First-principles data

HSE06 hybrid DFT predicts that Lu(OH)3 (space group R3c) has a calculated band gap of 6.07 eV.

TASK predicts that stishovite (SiO2) (space group P42/mnm) (at 8 GPa) has a calculated band gap of 8.23 eV. Experimentally, SiO2 (P42/mnm) at ambient pressure has an optical gap of 8.75 eV (single crystal, 290 K, optical absorption threshold).

PBEsol+D3+SOC predicts that antifluorite Rb2Se (at 1 gigapascals) has a calculated band gap of 1.83 eV.

DFT (PBEsol) predicts that GeSb (space group P63/mmc) has a calculated band gap of 0.00 eV.

DFT (PBEsol) gives La2O2Se (space group #164) (biaxial ε_∥ = +0.5%, (10-10) plane) a calculated band gap of 2.30 eV.

HSE06 hybrid DFT predicts that Sr3(BO3)2 (space group R-3c) has a calculated band gap of 6.41 eV.

DFT-LDA gives HfZrTi2Si4 (space group Pmmm) (at 6 GPa) a calculated band gap of 0.00 eV.

HSE06@PBE gives zinc-blende SiC (at 3 gigapascals) a calculated band gap of 2.27 eV. Measurements on SiC (3C, F-43m) at ambient pressure find a band gap of 2.23 eV.

evGW0 predicts that LiVN2 (space group #122) has a calculated band gap of 2.43 eV.

HSE06 hybrid DFT gives Ba2SbH (space group #166) a calculated band gap of 1.81 eV.

DFT (PBE) predicts that the (11-20) surface of InGaNAs (space group #160) (5.7 Å thin film) has a calculated band gap of 0.29 eV.

DFT-LDA predicts that TiSnS2Se2 (space group #6) (using the ZrSnS2Se2 cell parameters) has a calculated band gap of 0.00 eV.